[experimental] AlCo (β, cP2, Pm-3m, Z = 1): volume of the unit cell = 23.64 Å³, or 11.82 Å³ per atom
[experimental] LiH9C4N2O5 (Pna21, Z = 4, 293 K, diffraction): volume of the unit cell = 770 Å³, or 9.17 Å³ per atom
[experimental] Nd(OH)3 (P63/m, 14 atoms per cell): volume of the unit cell = 133.5 Å³, or 9.54 Å³ per atom
[experimental] Yb2PbAu2 (P42/mnm, Z = 4, 293 K, diffraction): volume of the unit cell = 482.2 Å³, or 24.11 Å³ per atom
[experimental] Nd2Ru2O7 (cubic pyrochlore, Fd-3m, 88 atoms per cell, powder XRD): volume of the unit cell = 1105 Å³, or 12.56 Å³ per atom
[experimental] KCoF3 (perovskite, Pm-3m, 5 atoms per cell, cubic perovskite cell): volume of the unit cell = 67.92 Å³, or 13.58 Å³ per atom
[experimental] Rb3Bi (Fm-3m, 16 atoms per cell, powder, X-ray diffraction): volume of the unit cell = 724.2 Å³, or 45.26 Å³ per atom
[experimental] HfC (NaCl type, Fm-3m, 8 atoms per cell): volume of the unit cell = 100.3 Å³, or 12.54 Å³ per atom
[experimental] BaF2 (fluorite type, Fm-3m, Z = 4): volume of the unit cell = 238.3 Å³, or 19.86 Å³ per atom
[experimental] Al8Fe4Zr (I4/mmm, Z = 2): volume of the unit cell = 373.6 Å³, or 14.37 Å³ per atom
[experimental] C21H21ClO3Sn (R3, hexagonal axes, Z = 3, 293 K, diffraction): volume of the unit cell = 1507 Å³, or 10.69 Å³ per atom
[experimental] NaSr3Be3B3O9F4 (R3m, hexagonal axes, 69 atoms per cell, 93 K, diffraction): volume of the unit cell = 785.3 Å³, or 11.38 Å³ per atom
[experimental] BP (cubic zinc blende, F-43m, Z = 4, ceramic, powder X-ray diffraction): volume of the unit cell = 93.27 Å³, or 11.66 Å³ per atom
[experimental] NpCuSe2 (P21/c, Z = 4, 100 K, diffraction): volume of the unit cell = 350.3 Å³, or 21.90 Å³ per atom
[experimental] Ba5Sn3 (I4/mcm, 32 atoms per cell, diffraction): volume of the unit cell = 1365 Å³, or 42.66 Å³ per atom
[experimental] SiC (4H, P63mc, Z = 4, 300 K): volume of the unit cell = 82.44 Å³, or 10.30 Å³ per atom